formula  symmetry  system  theory  calculated minimum vertical band gap [eV]  lab value
Al$_3$AsSb$_2$  P3m1  ε_[0001] = +3%, uniaxial  GW (G0W0@LDA)  0.696  -
stishovite (silicon dioxide)  P4$_2$/mnm  at 4 GPa  GW (G0W0@PBEsol)  8.493  SiO2 (P42/mnm) at ambient pressure: optical gap = 8.75 eV (single crystal, 290 K, optical absorption threshold)
ordered Sn$_{0.5}$Ge$_{0.5}$S$_{0.25}$Se$_{0.75}$  Pm  ε_[100] = +2.4%, uniaxial  GW (G0W0@PBEsol)  1.183  -
boron nitride (BN)  F$\bar{4}$3m  ε_[110] = -1.2%, uniaxial  HSE03  10.13  BN (hexagonal layered, P63/mmc): smallest direct gap = 6.36 eV (film, 300 K, photocurrent excitation spectroscopy)
rock salt lithium iodide  -  -  PBEsol  4.360  band gap = 6.1 eV (rock salt, mostly low-temperature values)
matlockite-type BaFCl  P4/nmm  -  PBE  5.386  -
ordered Hg$_{0.25}$Cd$_{0.75}$S$_{0.75}$Se$_{0.25}$  P3m1  -  PBE0@PBE  1.938  -
Pb$_3$MgO$_4$  I4mm  two-dimensional crystal, 2 layers thick  vdW-DF-C09  2.497  -
ordered Sc$_{0.5}$Al$_{1.5}$BN$_3$  P3m1  -  HSE06  4.398  -
NiTiGe  F$\bar{4}$3m  with the lattice vectors of TiNiSb  MS2  1.351  -
6H-SiC  P63mc  started as P63mc  HSEsol  4.117  SiC (cubic, F-43m): smallest direct gap = 6.0 eV (300 K)
ordered AlIn$_{0.5}$Ga$_{0.5}$O$_3$  R3  at 6 GPa  PBEsol  3.573  -
Al3NAs2  I-4m2  -  PBE  0.183  -
wurtzite zinc(II) oxide  P6$_3$mc  at 4 GPa  HSE06@PBE  2.632  ZnO (P63mc) at ambient pressure: band gap = 3.35 eV (300 K)
ScYN$_2$  C2/m  -  r2SCAN  1.094  -
Lu$_2$YAlO$_6$  R32  -  PW91  2.770  -
HfSiC$_2$  P3m1  -  GW (G0W0@PBE)  1.774  -
zinc aluminate spinel  -  -  PBE  4.077  -
zinc blende gallium(III) phosphide  F$\bar{4}$3m  at 1 GPa  HSE06@PBE  2.892  GaP (F-43m) at ambient pressure: smallest direct gap = 2.9 eV (300 K)
LiZnP  F-43m  -  HSE06  2.912  -
AlGaBAs$_3$  P3m1  under biaxial strain of +3% in the (11$\bar{2}$0) plane  r2SCAN  0.193  -
platinum diselenide (PtSe$_2$)  -  two-dimensional crystal, bilayer, 0° twist, Se over deeper-lying Se  PW91  0.767  -
alpha-MgH2  P42/mnm  +6.75% shear strain between [001] and [100]  GW (G0W0@LDA)  6.226  -
Ga$_3$InAl$_2$Sb$_6$  P31m  (10$\bar{1}$0)-oriented surface, 19.7 Å thick  PBEsol  0.572  -